Calculated properties

Ti3SbO2 [P-3m1], at 6 GPa | PBEsol | volume 12.2 Å³ per atom
ZrPd2Zn [P6_3/mmc] | HSE06 | electronic density of states near the Fermi level (within about 0.2 eV) 0.465 states/eV per atom
Li3Fe2TiO6 [P-1] | r2SCAN+U shifted to the HSE06 gap | calculated energy difference ΔE (absorption onset minus band gap) 0.01 eV | direct-transition absorption onset at α = 10 × 10⁴ cm⁻¹ 1.77 eV | absorption coefficient at 589 nm from direct transitions 0.20 per μm | ideal solar cell efficiency for a 0.5 μm thick absorber with direct absorption only 19.9 %
Sm(SeO3)Cl [Pnma], (010) surface, top layer O, then SmSeOCl, from the bulk band edges | HSE06 (remark: 4f levels left out) | surface electron affinity χ 2.26 eV
MgSc2NbN4 [P2/m] | r²SCAN | shear modulus 173 GPa | Young's modulus 413 GPa | Poisson's coefficient ν 0.20 | density 5.05 g/cm³ | B 226 GPa | universal anisotropic index 0.03
C10H15NO2 [P-1] | r2SCAN+rVV10 | carbon 2p occupation number per atom 2.9 | VBM-referenced center of mass of the occupied C 2p partial DOS -5.13 eV | hydrogen 1s occupation number per atom 0.7 | VBM-referenced center of mass of the occupied H 1s partial DOS -5.27 eV | oxygen 2p occupation number per atom 4.3 | VBM-referenced center of mass of the occupied O 2p partial DOS -4.19 eV
Hg3V2O6 [P2_1/c] | HSE06 with spin-orbit coupling where it matters, at 300 K | valence-band DOS effective mass md* from HSE06 3.07 m0
wurtzite AlSb | PBEsol on HSE06 bands+SOC | hole mobility within the (001) plane at 300 K 1033 cm²/Vs | hole mobility parallel to c at T = 300 K 377.3 cm²/Vs | mean in-plane hole mobility at 300 K (plane of strain) 1033 cm²/Vs | hole drift mobility perpendicular to the plane of strain (T = 300 K) 377.3 cm²/Vs [lab value: AlSb (cubic, F-43m): hole mobility = 400 cm²/(V s); AlSb (zincblende, F-43m): hole mobility = 400 cm²/(V s) (300 K), hole mobility = 0.04 m²/(V s), or 400 cm²/(V s) (298 K)]
LiBr(100) on top of AgYTe2(100) | r2SCAN+rVV10 | separation work 0.154 J m-2 | smallest cross-interface atomic separation 3.23 Å | interface dipole 0.178 eV
Ni4GeSi3 [Pm], (100) surface, top layer half a layer of Ge, then Ni | r²SCAN | work function Φ 4.78 eV
YPO4(100)/cubic HfO2(111) | r2SCAN+rVV10 with HSE06 band edges | VBO (film relative to the substrate) -0.55 eV | CBO (film relative to the substrate) 1.89 eV
substitutional C on Ge or Si sites at the Ge/Si(001) interface, impurity sheet density 1.69×10¹⁴ cm⁻² | r²SCAN | interface segregation energy E_seg with respect to bulk Si -0.03 eV | interface segregation energy E_seg with respect to bulk Ge -0.41 eV | impurity energy in bulk germanium relative to bulk silicon 0.38 eV | band alignment shift δ(E_Ge − E_Si) -0.02 eV
Ag2GeTe2Se [Cmc2_1] | r2SCAN+rVV10 | elastic tensor component C11 63.8 GPa | elastic tensor component C12 41.9 GPa | elastic tensor component C13 36.6 GPa | elastic tensor component C22 68.0 GPa | elastic tensor component C23 34.5 GPa | elastic tensor component C33 75.5 GPa
CuInSTe [R3m] | HSE06 | c33 96.50 GPa | c44 19.20 GPa | Poisson's ratio (Voigt–Reuss–Hill average) 0.356 | longitudinal wave speed cL in a polycrystal 3.842 km s⁻¹ | speed of sound (shear waves, polycrystal) 1.819 km s⁻¹ | θD from the mean sound velocity 205.5 K
ReWSe3Te [P3m1] | optB88-vdW | ΔEf -0.19 eV atom⁻¹
Fr2AgAmBr6 [Fm-3m] | r2SCAN+rVV10 | mean Bader charge on francium atoms 0.87 e | mean Bader charge on silver atoms 0.57 e | mean Bader charge on americium atoms 1.83 e | mean Bader charge on bromine atoms -0.69 e
Ca2Rh2O7 [Fd-3m] | r²SCAN | site-resolved magnetic moment (Rh) 0.84 Bohr magnetons
CoSn2 [Cmce] | r²SCAN | elastic tensor component C11 176 GPa | elastic tensor component C12 34.8 GPa | elastic tensor component C22 172 GPa | elastic tensor component C33 159 GPa
stannite BeCu2SnSe4 [I-42m] | PBEsol | minimum optical phonon frequency ω_min at the Γ point (imaginary modes negative) 62.41 cm-1
ZrAu2Zn3 [P6/mmm] | r²SCAN | smallest zinc–zinc separation d_min 2.57 Å | closest Au–Zn contact distance 2.66 Å | closest Zr–Au contact distance 2.97 Å
SrMnF6 [P-31c] | HSE06 | calculated Eg^dir 5.69 eV
Ga5AlN6 [Cmmm] | r²SCAN (remark: without LO-TO splitting) | top zone-centre optical mode 658 cm-1
HfNiRhPd [Pmmm] | r²SCAN | palladium 4d occupation number per atom 9.2 | barycentre of the filled part of the Pd 4d band referenced to the Fermi energy -3.67 eV
Fe7Ge [Fm-3m], lattice fixed to that of Ni7Ge | SCAN+rVV10 | electronic density of states near the Fermi level (within about 0.2 eV) 0.725 states/eV per atom | spin polarization near the Fermi level -50.45 % | largest atomic spin magnetic moment 2.671 Bohr magnetons
Sr3Al3Si2 [Cmcm] | r²SCAN | volume 26.8 Å³ per atom
Y4BBr6 [Pbam] | r2SCAN+rVV10 | Drude plasma frequency 1.49 eV | Fermi velocity vF (rms) 3.10 ×10⁵ m/s | ρ0λ product 70.2 ×10⁻¹⁶ Ω m² | minimum plasma frequency 0.48 eV | maximum plasma frequency 2.49 eV | resistivity–mean free path product along the best axis 26.3 ×10⁻¹⁶ Ω m²
Cmcm NiB(111) on Ia-3 La2O3(110) | r2SCAN+rVV10 (remark: this method failed a lab check: work of separation) | separation work 1.70 J m-2
Ba3CaPt8 [R3m] | r²SCAN | real dielectric function ε1(633 nm) 1.1 | imaginary permittivity ε″ at 633 nm 29
Li3Ho2YTe6 [C2/m] | HSE06 (remark: 4f levels left out) | calculated band gap 1.57 eV
Li2CuO2 [Immm] | r2SCAN+U | volume 9.7 Å³ per atom [lab value: volume = 9.62 Å³/atom (diffraction)]
Ba3CdTa2O9 [P-3m1], hole carriers | HSE06+SOC | absolute Seebeck coefficient S(T = 300 K) at doping level N = 1e+18 cm⁻³ 707 μV/K | absolute Seebeck coefficient S(T = 300 K) at doping level N = 1e+19 cm⁻³ 510 μV/K | absolute Seebeck coefficient S(T = 300 K) at doping level N = 1e+20 cm⁻³ 327 μV/K | absolute Seebeck coefficient S(T = 300 K) at doping level N = 1e+21 cm⁻³ 165 μV/K
Ba3Pt2Bi3 [Cmcm] | r2SCAN+rVV10 | ΔEf -0.90 eV atom⁻¹